DFT results

NiAs-type PtSn, P = 4 GPa
functional: DFT-LDA
lowest zone-centre optic mode frequency (negative when imaginary): 85.53 1/cm

rock salt lanthanum monophosphide (No. 225), -0.75% uniaxial strain parallel to [001]
functional: GGA-PBEsol
V/N: 26.6 Å³ per atom
observed: unstrained LaP (Fm-3m): volume 27.34 Å³/atom (diffraction)

Hf2NbZr3Zn6 (No. 35)
functional: GGA-PBE
formation energy from the elements: -0.12 eV atom⁻¹

LiSiBO4 (No. 20)
functional: r²SCAN
V/N: 9.5 Å³ per atom
observed: LiSiBO4 (I-4): volume 9.29 Å³/atom (diffraction)

LaYSiI2 (No. 12)
functional: r2SCAN+rVV10
formation energy from the elements: -1.29 eV atom⁻¹

RbCuCl2 (R-3m)
functional: DD-r2SCANH with spin-orbit coupling
calculated E_g: 7.46 eV

hcp Pd (P63/mmc), at 4.5 GPa
functional: r²SCAN
unit-cell edge length a: 2.722 Å
lattice parameter c: 4.584 Å
⟨d_NN⟩: 2.722 Å
average distance from the Pd site to its 12 nearest neighbors: 2.751 Å

gahnite (zinc aluminate), +0.8% uniaxial strain parallel to [001]
functional: rigid-ion Morse (force field)
strain energy: 0.257 meV atom⁻¹
σ_uniaxial (tensile > 0): 1.114 GPa

LiBBr4 (No. 63)
functional: rev-vdW-DF2
calculated E_g: 3.74 eV

Mo2CAl (No. 187)
functional: r²SCAN
lowest zone-centre optic mode frequency (negative when imaginary): 181.6 1/cm
ab-plane electron-phonon resistivity at 300 K: 21.37 μΩ cm
c-axis ρ_e-ph at 300 K: 99.44 μΩ cm
electron-phonon coupling parameter: 0.552
electronic mean free path ℓ at 300 K: 4.352 nm

BaB5C (P4mm)
functional: GGA-PBE
total magnetic moment per atom: 0.00 μB per atom

LiZn3 (No. 194)
functional: GGA-PBEsol
volumetric mass density: 6.252 g/cm3
⟨d_NN⟩: 2.650 Å
unit-cell edge length a: 5.379 Å
lattice parameter c: 4.306 Å
average bond length from Li to its 12 closest atoms: 2.670 Å
average bond length from Zn to its 12 closest atoms: 2.673 Å

PtCuAl (No. 156)
functional: r²SCAN
electrical resistivity at 300 K: 9.0 μΩ cm

Na2Al2O(BO3)2 (No. 163)
functional: HSE
calculated E_g: 6.10 eV

KNa2Li2Bi4 (No. 123)
functional: r2SCAN+rVV10
solar absorptivity of a planar surface: 29 %
−ε_1/ε_2 at 555 nm: 6.38
optical reflectivity at a wavelength of 555 nm: 71 %
reflectance difference between polarizations at 555 nm: 73 points

KBiS2 (R-3m)
functional: PET-OMAD-S (machine-learned potential)
Hill shear modulus: 24.39 GPa
E_Hill: 60.73 GPa
C11: 77.05 GPa
C12: 21.06 GPa
C13: 23.85 GPa
C33: 66.34 GPa

rock salt zinc monoxide
functional: rSCAN
V/N: 9.7 Å³ per atom
observed: ZnO (P63mc): volume 11.90 Å³/atom (293 K, diffraction)

KSCN (Ima2)
functional: r²SCAN
formation energy from the elements: -0.51 eV atom⁻¹
observed: KSCN (thiocyanate, Pbcm): formation enthalpy -48.02 kcal/mol (single crystal)

Mg2AlO2(BO3) (No. 10)
functional: r²SCAN
volumetric mass density: 3.34 g/cm3
E_hull (compound itself excluded from the hull): 82 meV atom⁻¹
cohesive energy (E_coh): 5.99 eV atom⁻¹

La2Au3Al5 (No. 72)
functional: r²SCAN
volumetric mass density: 8.03 g/cm3
E_hull (compound itself excluded from the hull): -3 meV atom⁻¹
cohesive energy (E_coh): 4.39 eV atom⁻¹
Fermi-level density of states: 0.44 per eV per atom

lithium nickel dioxide (LiNiO2) (No. 12)
functional: r²SCAN
V/N: 8.3 Å³ per atom

Nowotny–Juza lithium zinc phosphide, -0.5% uniaxial strain parallel to [001]
functional: DFT-LDA
V/N: 14.6 Å³ per atom
observed: unstrained LiZnP (F-43m): volume 16.08 Å³/atom (diffraction)

TiMoCS (No. 187)
functional: GGA-PBE
lowest zone-centre optic mode frequency (negative when imaginary): 84.59 1/cm

chromium diphosphide (CrP2) (No. 58), spin-paired calculation
functional: r²SCAN
formation energy from the elements: -0.13 eV atom⁻¹

Ca2PdTiO6 (No. 14)
functional: HSE
calculated E_g: 1.79 eV

anti-NiAs-type niobium(III) nitride, (0001) in-plane biaxial strain of -1.2%
functional: GGA-PBEsol
resistivity–mean free path product in the basal plane: 25.26 10⁻¹⁶ Ω m²
c-axis resistivity–mean free path product: 17.44 10⁻¹⁶ Ω m²
strain energy: 7.182 meV atom⁻¹
average in-plane stress (tensile positive): -9.405 GPa

As8O11 (No. 2)
functional: r²SCAN
volumetric mass density: 3.98 g/cm3
E_hull (compound itself excluded from the hull): 46 meV atom⁻¹
cohesive energy (E_coh): 4.03 eV atom⁻¹

hexagonal MnCoGe (P63/mmc)
functional: r²SCAN
volumetric mass density: 8.10 g/cm3
E_hull (compound itself excluded from the hull): 67 meV atom⁻¹
cohesive energy (E_coh): 4.12 eV atom⁻¹
Fermi-level density of states: 0.37 per eV per atom

Sr2ScNbO6 (No. 123)
functional: SevenNet-l3i5+D3(BJ) (machine-learned potential)
lowest zone-centre optic mode frequency (negative when imaginary): -159.0 1/cm

fluorite-type strontium difluoride, (001) in-plane biaxial strain of -2.4%
functional: GW (G0W0 from PBE)
calculated direct gap E_g,dir: 10.35 eV

Zr6Co22Al (Fm-3m)
functional: r²SCAN
formation energy from the elements: -0.22 eV atom⁻¹

B1 potassium iodide, lattice fixed to that of RbI
functional: GW (G0W0 from PBE)
calculated E_g: 5.85 eV
observed: unstrained KI (Fm-3m): band gap 6.32 eV (from Wannier series limit, n=1 and 2 lines, optical exciton series)